Simulation summary

LaSbSe (P4/nmm, tetragonal) | r2SCAN+rVV10 | mass density: 6.73 g/cm³ | signed distance to the hull of all other phases (positive above): 7 meV per atom | E_coh: 5.01 eV/atom | density of states at the Fermi energy: 0.05 per eV per atom
Rb2Se3 (Cmc21) | HSE06@PBE | calculated band gap: 1.4 eV
Ag3Mg2 (P4_2/m, tetragonal) | r2SCAN | cell volume per atom: 18 Å³ per atom
Si4TaZr (Pm, monoclinic) | MACE-MPA-0 (machine-learned potential) | cell volume per atom: 16 Å³ per atom
As2CaMg2 (P-3m1, trigonal), (0001)-plane biaxial strain: -0.75% | PBEsol | lowest Γ-point phonon frequency excluding acoustic modes (imaginary reported as negative): 111.9 1/cm | κl,avg (300 K): 5.969 W/m·K | basal-plane (⊥ c) lattice thermal conductivity at T = 300 K: 6.188 W/m·K | c-axis phonon thermal conductivity κph at T = 300 K: 5.530 W/m·K | isotropic average of the lattice thermal conductivity tensor at 300 K in the absence of isotopic disorder: 6.034 W/m·K
BaMnSb2 (P4/nmm) | r2SCAN | mass density: 5.84 g/cm³ | E_coh: 3.41 eV/atom | density of states at the Fermi energy: 0.09 per eV per atom
Cu2PtRh (P4mm, tetragonal) | PET-MAD-S 1.6 (machine-learned potential) | lowest Γ-point phonon frequency excluding acoustic modes (imaginary reported as negative): 103.8 1/cm
kotulskite (PdTe) (P63/mmc), -0.75% biaxial strain in the (0001) plane | PBEsol | average DOS within approximately ±0.2 eV of the Fermi level: 0.484 states/eV per atom | Fermi velocity averaged over the Fermi surface: 5.991 10⁵ m/s | ΔE vs. the undeformed cell: 1.282 meV per atom | average in-plane stress (σxx + σyy)/2 (tensile > 0): -1.357 GPa
SnGeSi4 (I-4m2), +4.5% biaxial strain in the (001) plane | PBEsol | lattice strain Δd/d0 of the (001) planes: -3.857 %
LiPt6Be (R-3) | r2SCAN | cell volume per atom: 14 Å³ per atom
chalcopyrite N2NaP (I-42d, tetragonal), (001)-plane biaxial strain: +1.5% | PBEsol | cell volume per atom: 11 Å³ per atom; vs measured: unstrained N2NaP (I-42d): volume = 10.78 Å³/atom (diffraction)
BaGeLi2S4 (I-42m, tetragonal) | r2SCAN | r2SCAN high-frequency relative permittivity: 4.53